We ran GGA-PBE on orthorhombic C1 Ge1 Si2(100) (Pmn21, No. 31) (slab thickness = 8.4 Å) and found that its calculated smallest valence-to-conduction band gap at the same k-point is 0.491 eV.

We ran r²SCAN+U on Na2MgMn2O6 (R-3) and found that its net magnetic moment μ is 0.55 μB per atom.

When hexagonal diamond Si (P63/mmc, No. 194) (ε_biax = +3% in the (10-10) plane) is calculated with modified Tersoff (force field), the elastic strain energy is 23.03 meV per atom and the average in-plane normal stress (+ tensile, − compressive) is 5.783 GPa.

When cubic Ga1 Ir1 Ti2 (Fm-3m, No. 225) is calculated with GGA-PBE, the net magnetic moment μ is 0.00 μB per atom.

We ran r²SCAN on hexagonal As1 Ba1 Pt1 (P63/mmc, No. 194) and found that its ΔEf is -1.13 eV atom⁻¹.

When rhombohedral Co1 O6 Sr3 Zn1 (R-3c, No. 167) is calculated with r²SCAN, the volume is 12.8 A^3/atom. Experiment gives it a volume of 13.04 Å³/atom (295 K, diffraction).

When fcc Ca (Fm-3m) is calculated with PW91, the volume is 41.8 A^3/atom. Measurements on it find a volume of 43.93 Å³/atom (298 K, diffraction).

We ran GGA-PBEsol on rhombohedral Al2 As1 P1 (R3m, No. 160) and found that its calculated smallest valence-to-conduction band gap at the same k-point is 2.093 eV.

When AlB2P2As (I-4m2) (+1% uniaxial strain along [001]) is calculated with r²SCAN+D4, the volume is 15.0 A^3/atom.

We ran GW (G₀W₀@PBE) on HfTiO4 (I-4m2) and found that its calculated energy gap is 3.87 eV. In experiments on HfTiO4 (orthorhombic, Pbcn), the optical gap is 3.42 eV (film, annealed, indirect allowed transition, XPS Hf:Ti 0.38:0.62, optical absorption).

When hexagonal Ba1 H1 I1 S1 (P63mc, No. 186) is calculated with r²SCAN+rVV10, the maximum electromechanical coupling coefficient k_t² is 0.6 %, the largest d33 over all crystal orientations is 8.9 pC/N, the maximum longitudinal piezoelectric stress coefficient is 0.10 C/m², the maximum longitudinal piezoelectric voltage coefficient is 152.5 mV m/N, the piezoelectric d coefficient for hydrostatic loading is 4.7 pC/N and the maximum shear piezoelectric coefficient is 12.7 pC/N.

When HfSe2 (P21/c) (+1% biaxial strain in the (100) plane) is calculated with GGA-PBE (remark: doubtful), the static relative permittivity is 25.1. When unstrained HfSe2 (P-3m1) is measured, the static permittivity is 38.2 (in the basal plane, infrared reflectivity).

When tetragonal Al3 As2 Sb1 (I-4m2, No. 119) is calculated with PBE0, the calculated smallest valence-to-conduction band gap at the same k-point is 2.480 eV.

When rhombohedral Pt7 Rh2 Te8 (R-3m, No. 166) is calculated with r²SCAN+rVV10, the ΔEf is -0.31 eV atom⁻¹.

We ran r²SCAN on hexagonal Ag1 Ba6 In1 N2 (P-6m2, No. 187) and found that its energy relative to the most stable decomposition products is 16 meV per atom and its total DOS at the Fermi energy is 0.66 per eV per atom.

We ran HSEsol on monoclinic Ag1 Se5 Y3 (Cm, No. 8) and found that its ΔEf is -1.80 eV atom⁻¹.